| formula | symmetry | case | functional | volume [Å³ per atom] | measured |
|---|---|---|---|---|---|
| Y6CS2 | C2/m | - | r²SCAN+rVV10 | 25 | - |
| Ag3InP2O8 | C2/m | -1.5% biaxial strain in the (001) plane | r²SCAN | 13 | - |
| Sc3N | R-3c | -0.5% biaxial strain in the (10-10) plane | r²SCAN | 18 | - |
| MgCd2I6 | C2/m | - | r²SCAN+rVV10 | 36 | - |
| RbInSb | C2/m | - | r²SCAN+rVV10 | 35 | - |
| CoSi | C2/m | - | r²SCAN | 12 | - |
| PbSnTe2 | Amm2 | - | rev-vdW-DF2 | 33 | - |
| Ag2CO3 | P2_1/m | under uniaxial strain of -1.5% in the [100] direction | PET-MAD-S 1.6 (machine-learned potential) | 12 | unstrained Ag2CO3 (P21/m): volume = 12.57 Å³/atom (diffraction) |